{"formula": "HfIr6Ga5", "sg": "#71", "xc": "r²SCAN", "⟨ε2^inter⟩ (800–2500 nm)": 24}
{"formula": "Ni5Pt", "sg": "#8", "xc": "r²SCAN", "average Bader charge of Ni [e]": 0.11, "average Bader charge of Pt [e]": -0.55}
{"formula": "indium gallium zinc oxide (ZnInGaO4)", "sg": "#63", "xc": "GW (G0W0 from r2SCAN)", "theoretical minimum vertical gap between the valence and conduction bands [eV]": 3.24, "Z factor at the valence band edge": 0.76, "QP weight at the CBM": 0.84, "theoretical Eg (with SOC) [eV]": 3.17, "theoretical direct band gap with SOC [eV]": 3.24, "expt.": "ZnInGaO4 (R-3m): band gap = 3.27 eV (powder, optical gap)"}
{"formula": "La3IrIn", "sg": "#11", "xc": "r²SCAN", "main component Vzz of the EFG tensor at In [×10²¹ V/m²]": -2.87, "ηQ(In)": 0.29, "magnitude of e²qQ/h at the In site [MHz]": 53.7, "highest nuclear quadrupole resonance frequency of indium [MHz]": 8.88}
{"formula": "Y3GaO", "sg": "#63", "xc": "r²SCAN", "K0 [GPa]": 86}
{"formula": "K3Mn(CO3)(PO4)", "sg": "#11", "xc": "r2SCAN+U shifted to the HSE06 gap", "long-wavelength limit of the optical refractive index n∞": 1.59, "ε∞": 2.51, "optical constant n at 589 nm": 1.60, "Δn (long-wavelength limit)": 0.068, "double refraction for 589 nm light": 0.071, "Abbe's number": 65}
{"formula": "monoclinic NO2", "sg": "P21/c", "case": "at 6 GPa", "xc": "PBEsol+D3", "lowest zone-centre optic mode frequency (negative when imaginary) [cm⁻¹]": 69.84}
{"formula": "amorphous Hf18.9Si9Al6.5O65.6", "xc": "r2SCAN+rVV10", "remark": "a learned potential made the glass", "mean Z*_Al [e]": 2.95, "mean Z*_Hf [e]": 4.69, "mean Z*_O [e]": -2.12, "mean Z*_Si [e]": 3.45}
{"formula": "Sr2Cu4GaSi3", "sg": "P-4m2", "xc": "r²SCAN", "reflectance at 450 nm [%]": 35, "reflectance at 550 nm [%]": 56, "reflectance at 633 nm [%]": 64, "reflectance at 650 nm [%]": 67}
{"formula": "CsAg2Br2F", "sg": "#11", "xc": "r2SCAN+rVV10 shifted to the HSE06 gap", "long-wavelength limit of the optical refractive index n∞": 1.94, "ε∞": 3.75, "optical constant n at 589 nm": 1.99, "Δn (long-wavelength limit)": 0.089, "double refraction for 589 nm light": 0.106, "Abbe's number": 23}
{"formula": "V6Cr2Al", "sg": "C2/m", "xc": "r²SCAN", "C11 [GPa]": 216, "C12 [GPa]": 111, "C13 [GPa]": 83.3, "C22 [GPa]": 221, "C23 [GPa]": 73.5, "C33 [GPa]": 185}
{"formula": "W2MoTe2S4", "sg": "#156", "xc": "r2SCAN + spin-orbit coupling", "r2SCAN gap with SOC [eV]": 0.00}
{"formula": "Y2Ir2O7", "sg": "Fd-3m", "xc": "r²SCAN", "occupation n_4d per Y atom": 1.1, "centroid of the occupied Y 4d PDOS (EF = 0) [eV]": -4.71, "occupation n_5d per Ir atom": 6.7, "centroid of the occupied Ir 5d PDOS (EF = 0) [eV]": -3.24, "occupation n_2p per O atom": 4.9, "centroid of the occupied O 2p PDOS (EF = 0) [eV]": -4.47}
{"formula": "Sr2CdSnCl8", "sg": "#10", "xc": "r2SCAN+rVV10", "main component Vzz of the EFG tensor at Sr [×10²¹ V/m²]": 1.82, "ηQ(Sr)": 0.47, "magnitude of e²qQ/h at the Sr site [MHz]": 13.4, "highest nuclear quadrupole resonance frequency of strontium [MHz]": 2.20, "main component Vzz of the EFG tensor at Cd [×10²¹ V/m²]": 2.66, "ηQ(Cd)": 0.26}
{"formula": "CuCrHfS4", "sg": "#8", "case": "calculated at 300 K", "xc": "r²SCAN", "median free path ℓ of the phonons that carry heat [nm]": 84, "median heat-carrier speed [km/s]": 2.6, "median heat-carrier lifetime [ps]": 29}
{"formula": "Sr3In2Sn4", "sg": "C2/m", "xc": "r²SCAN", "shear modulus G [GPa]": 19.5, "tensile modulus [GPa]": 49.9, "Poisson ratio": 0.28, "mass density [g/cc]": 5.61, "bulk modulus [GPa]": 37.2, "universal anisotropy factor AU": 1.0}
{"formula": "Cs2RbCdF5", "sg": "Immm", "xc": "r²SCAN", "electron effective mass [m0]": 0.49}
{"formula": "cadmium selenide (CdSe)", "case": "thin (10-10)-oriented layer, roughly 11 Å in thickness, outermost Se sites occupied by Te", "xc": "HSE06@PBE", "theoretical smallest direct gap [eV]": 1.464}
{"formula": "CoV2O6·2H2O", "sg": "#62", "xc": "r2SCAN+U", "formation energy relative to the convex hull [meV atom⁻¹]": 0.0, "mass density [g/cc]": 2.76}
{"formula": "MgZrN2", "sg": "#141", "case": "aluminum replacing zirconium (AlZr), in the growth limit that most favours this defect", "xc": "r2SCAN with HSE06 band edges", "formation energy with the Fermi level at midgap [eV]": 1.99}
{"formula": "V5Ru6As", "sg": "Immm", "xc": "r²SCAN", "maximum sphere-projected spin moment [Bohr magnetons]": 0.97}
{"formula": "KNa2GaH6", "sg": "#225", "xc": "GGA-PBEsol", "remark": "doubtful: the cell and its end members may not have kept one structure", "ΔH_mix relative to K3GaH6 (Fm-3m) and Na3GaH6 (Fm-3m) [meV atom⁻¹]": 111.6}
{"formula": "Co(NH3)3(CN)3", "sg": "#148", "xc": "r2SCAN+rVV10", "average Bader charge of Co [e]": 1.16, "average Bader charge of C [e]": 0.87, "average Bader charge of N [e]": -1.30, "average Bader charge of H [e]": 0.45}
{"formula": "Ce3CuS6", "sg": "#36", "xc": "r²SCAN", "formation energy relative to the convex hull [meV atom⁻¹]": 27, "cohesive energy of the solid [eV atom⁻¹]": 5.24, "mass density [g/cc]": 4.82}
{"formula": "ZrTiNb4", "sg": "#10", "xc": "r²SCAN", "reflectance at 450 nm [%]": 55, "reflectance at 550 nm [%]": 58, "reflectance at 633 nm [%]": 65, "reflectance at 650 nm [%]": 66}
{"formula": "Hf7N8", "sg": "#166", "case": "spin polarisation off", "xc": "r2SCAN+rVV10", "mean atomic volume [Å3/atom]": 11.8}
{"formula": "SrIr2In5", "sg": "#71", "xc": "r²SCAN", "average Bader charge of Sr [e]": 1.43, "average Bader charge of Ir [e]": -1.42, "average Bader charge of In [e]": 0.28}
{"formula": "Sc2Pt3CuSi4", "sg": "#115", "xc": "r²SCAN", "C11 [GPa]": 206, "C12 [GPa]": 108, "C13 [GPa]": 154, "C33 [GPa]": 244, "C44 [GPa]": 58.6, "C66 [GPa]": 53.1}
{"formula": "YPtGa2", "sg": "#63", "xc": "r²SCAN", "density of states at the Fermi energy [per eV per atom]": 0.35}
{"formula": "NaBe2Zn2P3", "sg": "C2/m", "case": "R-3m order with 67% unlike pairs", "xc": "HSE", "theoretical bandgap [eV]": 0.93}
{"formula": "ZrPdPtIn", "sg": "#216", "xc": "r²SCAN", "mean Zr Bader volume [Å³]": 13.2, "mean Pd Bader volume [Å³]": 19.1, "mean Pt Bader volume [Å³]": 22.9, "mean In Bader volume [Å³]": 16.4}
{"formula": "ScZrNi2", "sg": "#38", "xc": "r²SCAN", "real part of the relative permittivity at 633 nm": -1.3, "imaginary part of the relative permittivity at 633 nm": 23}